Calculated properties

| Compound | Symmetry | Case | Functional | Remark | Highest Γ-point phonon frequency [cm⁻¹] | experiment |
|---|---|---|---|---|---|---|
| europium copper antimonide EuCuSb | P6_3/mmc | - | DFT-r2SCAN | without LO-TO splitting | 196 | - |
| brookite (titania) | - | - | DFT-r2SCAN | without LO-TO splitting | 861 | TiO2 (rutile, P42/mnm): highest zone-centre phonon = 826 cm⁻¹ (Raman) |
| Bi2 O1 S2 | P4/nmm | +3% biaxial strain in the (110) plane | MACE-MPA-0+D3(BJ) (machine-learned potential) | without LO-TO splitting | 497 | - |
| As1 Ru1 Te1 | P2_1/c | - | DFT-r2SCAN | without LO-TO splitting | 264 | - |
| HgCd3Te4 | I-42m | - | PET-OMAD-S (machine-learned potential) | without LO-TO splitting | 153 | - |
| Bi2 Br1 Dy1 O4 | P4/mmm | - | DFT-r2SCAN | without LO-TO splitting | 547 | - |
| Ca2 Li2 O7 Si2 | P6_122 | - | DFT-r2SCAN | without LO-TO splitting | 994 | - |
| Au1 Lu1 S1 Se1 | R-3m | on the lattice of LuAgSSe | DFT-r2SCAN | without LO-TO splitting | 295 | - |
| As4 In5 P1 | Imm2 | - | DFT-PBEsol | without LO-TO splitting | 307 | - |
| Mg2YSi2 | P4/mmm | +1.6% biaxial strain in the (001) plane, other dimensions held | HSEsol | without LO-TO splitting | 485 | - |
| indium aluminum antimonide InAl4Sb5 | Imm2 | - | PET-OMat-S (machine-learned potential) | without LO-TO splitting | 308 | - |
| TaCl4 (tantalum tetrachloride) | C2/m | - | r2SCAN+rVV10 | without LO-TO splitting | 378 | - |
| Pb1 S1 Se1 Sn1 | R3m | +2.4% biaxial strain in the (0001) plane | PET-OMat-S (machine-learned potential) | without LO-TO splitting | 207 | - |
| Ca3MgCu2 | P4/mmm | -0.5% biaxial strain in the (100) plane | DFT-r2SCAN | without LO-TO splitting | 211 | - |
| La2AgAlS5 | Cmc21 | - | DFT-r2SCAN | without LO-TO splitting | 472 | - |
| Ba2VS4 | P21/m | - | r2SCAN+U+rVV10 | without LO-TO splitting | 474 | - |
| Zn2GaAl intermetallic | C2/m | - | DFT-PBEsol | without LO-TO splitting | 269 | - |
| barium copper titanium oxide BaCu3Ti4O12 | Im-3 | - | DFT-r2SCAN | has imaginary modes; without LO-TO splitting | 686 | - |
| B2 Ba1 Be2 F2 O6 Zn1 | P-3 | - | DFT-HSE06 | without LO-TO splitting | 1276 | - |
| K2PbO2 (potassium plumbite) | P-1 | - | DFT-r2SCAN | without LO-TO splitting | 513 | - |
| MgCd2SSe2 | Cm | - | PET-OMat-S+D3(BJ) (machine-learned potential) | without LO-TO splitting | 340 | - |
| Li2PtO3 | C2/m | - | SevenNet-l3i5 (machine-learned potential) | without LO-TO splitting | 569 | - |
| lutetium molybdenum oxide Lu2MoO6 | I-42m | - | PET-OMAD-S (machine-learned potential) | without LO-TO splitting | 900 | - |